{"formula": "Zn5Zr4La", "sg": "P4/mmm, no. 123", "xc": "r2SCAN", "energy above hull (E_hull) [meV per atom]": 28, "energy of cohesion [eV per atom]": 3.70, "D(EF) [per eV per atom]": 0.47, "band value of the electronic specific heat coefficient [mJ/(mol K²)]": 11.0, "density [g/cm^3]": 7.00}
{"formula": "ZnBa2GeO", "sg": "P21/m, no. 11", "xc": "r2SCAN+rVV10", "Cv (T = 50 K) [J/(mol K)]": 53.0, "Cv (T = 100 K) [J/(mol K)]": 90.0, "Cv (T = 200 K) [J/(mol K)]": 112.5, "Cv (T = 298 K) [J/(mol K)]": 118.5, "Cv (T = 600 K) [J/(mol K)]": 123.0, "Cv (T = 1000 K) [J/(mol K)]": 124.0}
{"formula": "Pt2RhGe4", "sg": "C2/m, no. 12", "xc": "r2SCAN", "energy above hull (E_hull) [meV per atom]": 49, "energy of cohesion [eV per atom]": 5.04, "D(EF) [per eV per atom]": 0.22, "band value of the electronic specific heat coefficient [mJ/(mol K²)]": 3.64, "density [g/cm^3]": 11.05, "formation enthalpy with spin-orbit coupling [eV per atom]": -0.406}
{"formula": "Bi2YLa2", "sg": "P4/mbm, no. 127", "xc": "r2SCAN+rVV10", "energy above hull (E_hull) [meV per atom]": 15, "energy of cohesion [eV per atom]": 4.61, "D(EF) [per eV per atom]": 0.62, "band value of the electronic specific heat coefficient [mJ/(mol K²)]": 7.30, "density [g/cm^3]": 7.87, "formation enthalpy with spin-orbit coupling [eV per atom]": -1.010}
{"formula": "Pd2ZrGe", "sg": "Cmcm", "xc": "r2SCAN", "energy above hull (E_hull) [meV per atom]": 90, "energy of cohesion [eV per atom]": 5.20, "D(EF) [per eV per atom]": 0.61, "band value of the electronic specific heat coefficient [mJ/(mol K²)]": 5.72, "density [g/cm^3]": 9.37}
{"formula": "Co2HfSi2", "sg": "I4/mmm, no. 139", "xc": "PBEsol+DMFT", "Sommerfeld coefficient γ [mJ/(mol K²)]": 7.415}
{"formula": "SnPd2Sb", "sg": "Pmma, no. 51", "xc": "r2SCAN", "energy above hull (E_hull) [meV per atom]": 0.0, "energy of cohesion [eV per atom]": 3.97, "D(EF) [per eV per atom]": 0.37, "band value of the electronic specific heat coefficient [mJ/(mol K²)]": 3.52, "density [g/cm^3]": 9.26, "formation enthalpy with spin-orbit coupling [eV per atom]": -0.460}
{"formula": "In8As", "sg": "I4/mmm, no. 139", "xc": "r2SCAN", "energy of cohesion [eV per atom]": 2.41, "D(EF) [per eV per atom]": 0.45, "band value of the electronic specific heat coefficient [mJ/(mol K²)]": 9.45, "density [g/cm^3]": 7.09}
{"formula": "PtSi", "sg": "P4/nmm, no. 129", "xc": "r2SCAN", "wavenumber of the lowest-lying optical phonon at the Brillouin zone centre (negative if imaginary) [cm⁻¹]": 98.59, "average linear thermal expansion coefficient at 300 K [10⁻⁶/K]": 10.62, "α⊥c(300 K) [10⁻⁶/K]": 13.24, "αc at 300 K [10⁻⁶/K]": 5.372, "Grüneisen parameter at 300 K": 2.342, "heat capacity at 300 K under constant pressure [J/(mol K)]": 46.56, "experiment": "PtSi (Pnma): linear thermal expansion coefficient 14 10⁻⁶/K (298 K), linear thermal expansion coefficient 12.9 10⁻⁶/K (along c, from room temperature to about 950 K, by x-ray diffraction, on a powder)"}
{"formula": "AgPm7Cl12", "sg": "R-3, no. 148", "xc": "r2SCAN+rVV10", "energy above hull (E_hull) [meV per atom]": 93, "D(EF) [per eV per atom]": 0.29, "band value of the electronic specific heat coefficient [mJ/(mol K²)]": 13.4, "density [g/cm^3]": 4.60, "non-4f contribution to the total magnetic moment [μB per formula unit]": 2.71}
{"formula": "Mo2Te3Se", "sg": "P-6m2", "xc": "r2SCAN+rVV10", "Cv (T = 50 K) [J/(mol K)]": 42.6, "Cv (T = 100 K) [J/(mol K)]": 93.6, "Cv (T = 200 K) [J/(mol K)]": 130.8, "Cv (T = 298 K) [J/(mol K)]": 140.4, "Cv (T = 600 K) [J/(mol K)]": 147.0, "Cv (T = 1000 K) [J/(mol K)]": 148.8}
{"formula": "Gd2GeB2O8", "sg": "Pbcn, no. 60", "xc": "r2SCAN", "phonon contribution to the entropy (T = 50 K) [J/(mol K)]": 13, "phonon contribution to the entropy (T = 100 K) [J/(mol K)]": 51, "phonon contribution to the entropy (T = 200 K) [J/(mol K)]": 130, "phonon contribution to the entropy (T = 298 K) [J/(mol K)]": 203, "phonon contribution to the entropy (T = 600 K) [J/(mol K)]": 377, "phonon contribution to the entropy (T = 1000 K) [J/(mol K)]": 528}
{"formula": "layered perovskite MoSr2O4", "case": "+1.2% shear strain between [110] and [001]", "xc": "PBEsol+DMFT", "Sommerfeld coefficient γ [mJ/(mol K²)]": 11.977, "experiment": "MoSr2O4 (I4/mmm): Sommerfeld coefficient 11.97 mJ/(mol K²) (below 10 K, by heat-pulse calorimetry, on a polycrystal)"}
{"formula": "hcp Re", "sg": "P63/mmc", "xc": "PBEsol", "average linear thermal expansion coefficient at 300 K [10⁻⁶/K]": 5.494, "Grüneisen parameter at 300 K": 2.362, "heat capacity at 300 K under constant pressure [J/(mol K)]": 24.82, "S(298.15 K) [J/(mol K)]": 36.57, "experiment": "linear thermal expansion coefficient 6.2 10⁻⁶/K (polycrystal, 298 K, CRC Handbook value), Grüneisen parameter 2.44, heat capacity 25.7 J/(mol K) (hexagonal, 298 K), standard entropy 36.9 J/(mol K) (298 K)"}
{"formula": "MgRu6P4", "sg": "P-6m2", "xc": "r2SCAN", "energy above hull (E_hull) [meV per atom]": 0.0, "energy of cohesion [eV per atom]": 5.43, "D(EF) [per eV per atom]": 0.39, "band value of the electronic specific heat coefficient [mJ/(mol K²)]": 10.1, "density [g/cm^3]": 8.40}
{"formula": "Au2TiMgSi2", "sg": "P-6m2, no. 187", "xc": "PBEsol+DMFT", "Sommerfeld coefficient γ [mJ/(mol K²)]": 11.460}
{"formula": "Pt3RhLa2Si4", "sg": "P-4m2, no. 115", "xc": "r2SCAN", "energy above hull (E_hull) [meV per atom]": 0.0, "energy of cohesion [eV per atom]": 6.09, "D(EF) [per eV per atom]": 0.49, "band value of the electronic specific heat coefficient [mJ/(mol K²)]": 11.5, "density [g/cm^3]": 9.92, "formation enthalpy with spin-orbit coupling [eV per atom]": -1.180}
{"formula": "BiSr2KF8", "sg": "I4/mmm, no. 139", "xc": "r2SCAN, quasi-harmonic to first order, at constant pressure, with the electrons' part, if any", "Cp(300 K) from r2SCAN [J/(mol K)]": 282}
{"formula": "Sr4PdZn", "sg": "C2/c", "xc": "r2SCAN", "energy above hull (E_hull) [meV per atom]": 67, "energy of cohesion [eV per atom]": 2.37, "D(EF) [per eV per atom]": 0.72, "band value of the electronic specific heat coefficient [mJ/(mol K²)]": 10.20, "density [g/cm^3]": 3.91}
{"formula": "RuZrSi", "sg": "Pnma, no. 62", "xc": "r2SCAN", "wavenumber of the lowest-lying optical phonon at the Brillouin zone centre (negative if imaginary) [cm⁻¹]": 123.8, "average linear thermal expansion coefficient at 300 K [10⁻⁶/K]": 6.146, "Grüneisen parameter at 300 K": 1.520, "heat capacity at 300 K under constant pressure [J/(mol K)]": 68.58, "S(298.15 K) [J/(mol K)]": 82.05}
{"formula": "AuPtBaSb2", "sg": "P21/m, no. 11", "xc": "r2SCAN+rVV10", "energy above hull (E_hull) [meV per atom]": 95, "energy of cohesion [eV per atom]": 4.29, "D(EF) [per eV per atom]": 0.48, "band value of the electronic specific heat coefficient [mJ/(mol K²)]": 5.65, "density [g/cm^3]": 10.16, "formation enthalpy with spin-orbit coupling [eV per atom]": -0.730}
{"formula": "melt-quenched amorphous Al–Hf–O (21.4 at.% Al, 15.5 at.% Hf and 63.1 at.% O)", "xc": "r2SCAN+rVV10", "remark": "a learned potential made the glass", "S_vib(300 K) [k_B per atom]": 1.95, "energy of zero-point motion [meV per atom]": 80.3}
{"formula": "body-centered cubic Ta", "xc": "r2SCAN", "phonon contribution to the entropy (T = 50 K) [J/(mol K)]": 5.5, "phonon contribution to the entropy (T = 100 K) [J/(mol K)]": 16.5, "phonon contribution to the entropy (T = 200 K) [J/(mol K)]": 31.8, "phonon contribution to the entropy (T = 298 K) [J/(mol K)]": 41.4, "phonon contribution to the entropy (T = 600 K) [J/(mol K)]": 58.5, "phonon contribution to the entropy (T = 1000 K) [J/(mol K)]": 71.2, "experiment": "standard entropy 9.9 cal/(mol K) (bcc)"}
{"formula": "ZrCo5", "sg": "P6/mmm", "xc": "r2SCAN", "energy above hull (E_hull) [meV per atom]": 73, "energy of cohesion [eV per atom]": 4.97, "D(EF) [per eV per atom]": 1.07, "band value of the electronic specific heat coefficient [mJ/(mol K²)]": 15.18, "density [g/cm^3]": 8.27}